{"compound": "tetragonal LaIrSn₃", "space_group": "I4mm", "method": "HSE06", "density of states within about 0.2 eV of the Fermi level [states/eV per atom]": 0.264}
{"compound": "cubic Cd₃PbS₄", "space_group": "Pm-3m", "method": "LDA", "density of states within about 0.2 eV of the Fermi level [states/eV per atom]": 0.138, "shear modulus (Hill average) [GPa]": 37.87, "Young's modulus (Hill average) [GPa]": 98.35, "elastic constant C11 [GPa]": 159.1, "elastic constant C12 [GPa]": 42.50, "elastic constant C44 [GPa]": 28.18}
{"compound": "HfTaB4", "space_group": "Immm", "method": "BEEF-vdW", "density of states within about 0.2 eV of the Fermi level [states/eV per atom]": 0.237}
{"compound": "CaAgMgSi2", "space_group": "I-4m2", "method": "MS-PBEl", "density of states within about 0.2 eV of the Fermi level [states/eV per atom]": 0.191}
{"compound": "trigonal NiPd₃In₂", "space_group": "P-3m1", "method": "r²SCAN", "density of states within about 0.2 eV of the Fermi level [states/eV per atom]": 0.407}
{"compound": "W7Mo5", "space_group": "C2/m", "system": "(100) surface, 20.0 Å film", "method": "HSE12s", "density of states within about 0.2 eV of the Fermi level [states/eV per atom]": 0.440}
{"compound": "KZrTe2", "space_group": "R3m", "method": "r²SCAN+SOC", "density of states within about 0.2 eV of the Fermi level [states/eV per atom]": 0.599, "mean Fermi velocity [10⁵ m/s]": 3.739}
{"compound": "tetragonal La₂AsSe", "space_group": "P4/mmm", "method": "r²SCAN", "density of states within about 0.2 eV of the Fermi level [states/eV per atom]": 0.392, "mean Fermi velocity [10⁵ m/s]": 6.643, "Drude plasma energy (mean over directions) [eV]": 4.070, "Drude plasma energy (in the basal plane) [eV]": 4.046, "Drude plasma energy (along c) [eV]": 4.118, "resistivity times mean free path, ρλ (mean over directions) [10⁻¹⁶ Ω m²]": 20.87}
{"compound": "B2 NiAl", "space_group": "Pm-3m", "system": "+2% uniaxial strain along [110]", "method": "WC", "density of states within about 0.2 eV of the Fermi level [states/eV per atom]": 0.420, "mean Fermi velocity [10⁵ m/s]": 6.938}
{"compound": "tetragonal Ta₂Mn₃Al", "space_group": "P4/mmm", "method": "GGA-PBEsol", "density of states within about 0.2 eV of the Fermi level [states/eV per atom]": 0.910, "spin polarisation near the Fermi level [%]": -77.22, "largest spin moment on one atom [μB]": 0.876}
{"compound": "tetragonal Mn₄VFeSi₂N₂", "space_group": "I422", "method": "TASK", "density of states within about 0.2 eV of the Fermi level [states/eV per atom]": 0.492, "spin polarisation near the Fermi level [%]": -23.10, "largest spin moment on one atom [μB]": 2.598}
{"compound": "Mn2N", "space_group": "P-31m", "experiment": "Mn2N (ξ-Fe2N type, Pbcn): ordered moment = 1.4 μB (for Mn, 230 K, neutron diffraction)", "method": "HSE06", "density of states within about 0.2 eV of the Fermi level [states/eV per atom]": 0.094, "spin polarisation near the Fermi level [%]": 66.73, "largest spin moment on one atom [μB]": 4.164}
{"compound": "tetragonal AgCuAl₂", "space_group": "I-4m2", "method": "r²SCAN", "density of states within about 0.2 eV of the Fermi level [states/eV per atom]": 0.348, "mean Fermi velocity [10⁵ m/s]": 8.978, "Drude plasma energy (mean over directions) [eV]": 7.884, "Drude plasma energy (in the basal plane) [eV]": 8.132, "Drude plasma energy (along c) [eV]": 7.364, "resistivity times mean free path, ρλ (mean over directions) [10⁻¹⁶ Ω m²]": 8.545}
{"compound": "rhombohedral TaW₂N₃", "space_group": "R32", "method": "HSE06", "density of states within about 0.2 eV of the Fermi level [states/eV per atom]": 0.392, "shear modulus (Hill average) [GPa]": 208.6, "Young's modulus (Hill average) [GPa]": 533.6, "elastic constant C11 [GPa]": 688.0, "elastic constant C12 [GPa]": 209.4, "elastic constant C13 [GPa]": 266.0}
{"compound": "orthorhombic Na₂Pt₃Se₄", "space_group": "Fmmm", "method": "vdW-DF3-opt2", "remark": "doubtful: it relaxed to a cell whose proportions differ from the given one's by over 8%", "density of states within about 0.2 eV of the Fermi level [states/eV per atom]": 0.179}
{"compound": "β-Co", "experiment": "Co (cubic close-packed (fcc), nanocrystalline, Fm-3m): ordered moment = 1.8 μB (film, 21.6 nm, for Co, 300 K, SQUID magnetometry)", "method": "GGA-PBEsol", "density of states within about 0.2 eV of the Fermi level [states/eV per atom]": 1.139, "mean Fermi velocity [10⁵ m/s]": 3.754, "spin polarisation near the Fermi level [%]": -74.18, "largest spin moment on one atom [μB]": 1.630}
{"compound": "CaFe2Al3", "space_group": "P4/mmm", "system": "+2.25% shear strain between [110] and [001]", "method": "rev-vdW-DF2", "density of states within about 0.2 eV of the Fermi level [states/eV per atom]": 0.932, "spin polarisation near the Fermi level [%]": -55.78, "largest spin moment on one atom [μB]": 0.542, "energy relative to the unstrained cell [meV/atom]": 1.984, "shear stress [GPa]": 1.875}
{"compound": "hexagonal Sc₃O", "space_group": "P6₃/mcm", "method": "MS-B86bl", "remark": "doubtful: the average over energy may be far from the value at the Fermi level itself, and can even change the other way", "density of states within about 0.2 eV of the Fermi level [states/eV per atom]": 0.928}
{"compound": "rhombohedral Sr₂PdCu", "space_group": "R3m", "method": "mBEEF", "density of states within about 0.2 eV of the Fermi level [states/eV per atom]": 0.657, "mean Fermi velocity [10⁵ m/s]": 4.853}
{"compound": "trigonal ordered Sn₀.₅Ge₀.₅Pb₃", "space_group": "P3m1", "method": "r²SCAN", "density of states within about 0.2 eV of the Fermi level [states/eV per atom]": 0.241}
{"compound": "rhombohedral BaRh₂Zn", "space_group": "R-3m", "system": "(10-10) surface, 7.7 Å thin film", "method": "r²SCAN", "density of states within about 0.2 eV of the Fermi level [states/eV per atom]": 0.837}
{"compound": "hexagonal Hf₆PtAl₂", "space_group": "P-62m", "system": "uniaxial ε_[1-100] = +1.6%, ε⊥ = 0", "method": "r²SCAN", "density of states within about 0.2 eV of the Fermi level [states/eV per atom]": 0.735, "energy relative to the unstrained cell [meV/atom]": 3.469, "uniaxial stress, positive in tension [GPa]": 3.437}
{"compound": "TiAgAl2", "space_group": "P4mm", "system": "(110) surface, 4.2 Å film", "method": "HSE06", "density of states within about 0.2 eV of the Fermi level [states/eV per atom]": 0.550}
{"compound": "cubic MnCo₂", "space_group": "Fd-3m", "method": "TM", "density of states within about 0.2 eV of the Fermi level [states/eV per atom]": 0.973, "spin polarisation near the Fermi level [%]": -67.85, "largest spin moment on one atom [μB]": 3.490}
{"compound": "monoclinic MnCoPd₂", "space_group": "C2/m", "system": "in the unit cell of MnCoNi₂", "method": "r²SCAN", "density of states within about 0.2 eV of the Fermi level [states/eV per atom]": 0.699, "mean Fermi velocity [10⁵ m/s]": 3.834, "spin polarisation near the Fermi level [%]": -17.07, "largest spin moment on one atom [μB]": 3.441}
{"compound": "tetragonal La₂CrRu₃P₄", "space_group": "P-4m2", "method": "optB88-vdW", "remark": "doubtful", "density of states within about 0.2 eV of the Fermi level [states/eV per atom]": 0.652}
{"compound": "cubic Sr₆AlFeO₂", "space_group": "Fm-3m", "system": "-1.5% uniaxial deformation along [111]", "method": "r²SCAN", "density of states within about 0.2 eV of the Fermi level [states/eV per atom]": 0.499, "spin polarisation near the Fermi level [%]": -53.14, "largest spin moment on one atom [μB]": 2.782}
{"compound": "trigonal Y₂Pt₃AuAl₂", "space_group": "P3m1", "method": "HSE06", "density of states within about 0.2 eV of the Fermi level [states/eV per atom]": 0.479}
{"compound": "orthorhombic BaRu₂O₆", "space_group": "Pbam", "system": "(010) surface, 10.1 Å thin film", "method": "mBEEF", "density of states within about 0.2 eV of the Fermi level [states/eV per atom]": 0.677}
{"compound": "tetragonal Mg₅Hf₃", "space_group": "P4/mmm", "system": "(110) surface, 8.8 Å thin film", "method": "r²SCAN", "density of states within about 0.2 eV of the Fermi level [states/eV per atom]": 0.749}
{"compound": "monoclinic Si₂GeGa", "space_group": "Cm", "method": "GGA-PBEsol", "density of states within about 0.2 eV of the Fermi level [states/eV per atom]": 0.226, "shear modulus (Hill average) [GPa]": 34.59, "Young's modulus (Hill average) [GPa]": 85.14, "Drude plasma energy (mean over directions) [eV]": 5.265, "resistivity times mean free path, ρλ (mean over directions) [10⁻¹⁶ Ω m²]": 18.07, "Poisson's ratio (Hill average)": 0.231}
{"compound": "Hf2NbB6", "space_group": "P6/mmm", "method": "HSE06", "density of states within about 0.2 eV of the Fermi level [states/eV per atom]": 0.161}